CaRu3Ge2 in P6/mmm, NM calculation by DFT-r2SCAN -> density ρ 7.95 g/cm^3, E_coh per atom 5.04 eV atom⁻¹, DOS at E_F 1.162 per eV per atom
rock-salt scandium arsenide, (001) plane strained biaxially by -1.2% by DFT-PBEsol -> intrinsic resistivity at 300 K 13 uOhm cm [expt.: unstrained ScAs (Fm-3m): resistivity = 219 μΩ cm (powder, 300 K, four-lead)]
Cs2HfCl6 in P-3m1 by HSEsol -> cell volume per atom 30 Å3/atom
α-Zr in P63/mmc, at 4 GPa by DFT-r2SCAN -> cell volume per atom 23 Å3/atom [expt.: Zr (P63/mmc) at ambient pressure: volume = 23.28 Å³/atom (diffraction)]
KMnO2 in C2/m by r2SCAN+U+rVV10 -> largest local moment 3.33 μ_B, saturation magnetization 0.00 T, energetic preference for ferromagnetism over the lowest-lying alternative ordering -43.2 meV per magnetic atom
YTiNbO6 in P21/c by DFT-r2SCAN -> heat of formation -3.4 eV atom⁻¹
Ni3Pd2Sb6 in P-3m1 by DFT-r2SCAN -> density ρ 8.69 g/cm^3, E_coh per atom 3.68 eV atom⁻¹, DOS at E_F 0.418 per eV per atom
CsCoO2 in I4_122 by r2SCAN+U -> density ρ 4.96 g/cm^3, energy relative to competing phases 47 meV per atom
PdAgBe4 in F-43m by DFT-PBEsol -> cell volume per atom 10 Å3/atom
cubic antiperovskite Sr3NSb, +2.4% (111) biaxial strain, out-of-plane dimension fixed by DFT-HSE06 -> calculated lowest direct bandgap 0.971 eV [expt.: unstrained Sr3NSb (Pm-3m): band gap = 1.15 eV (powder, diffuse reflectance)]
ZnAl3ZrN5 in R3m by DFT-r2SCAN -> heat of formation -1.4 eV atom⁻¹
titanium nitride, uniaxial [110] strain of -2.4% by DFT-PBEsol -> electronic density of states near the Fermi level (within about 0.2 eV) 0.397 states/eV per atom, average band velocity magnitude at E_F 7.322 10⁵ m/s, direction-averaged ω_p 7.980 eV, mean ρ_0 × λ over crystal directions 5.932 10⁻¹⁶ Ω m², elastic strain energy 7.964 meV per atom, σ (uniaxial, tension positive) -11.83 GPa [expt.: unstrained TiN (Fm-3m): plasma energy = 7 eV]
CsAg2Bi in R-3m by DFT-HSE06 -> calculated E_g 0.0 eV
GaSe in Pnnm by DFT-PBE -> heat of formation -0.5 eV atom⁻¹ [expt.: GaSe (phase not stated): formation enthalpy = -145 kJ/mol, or -0.7514 eV/atom (single crystal, 298.15 K, combustion and synthesis calorimetry)]
rock-salt barium sulfide, (001) plane strained biaxially by +1% by PW91 -> orientationally averaged effective hole mass (harmonic average) 0.604 m₀
SrCdO2 in R-3m by DFT-HSE06 -> calculated lowest direct bandgap 3.66 eV, density ρ 6.50 g/cm^3, energy relative to competing phases 23 meV per atom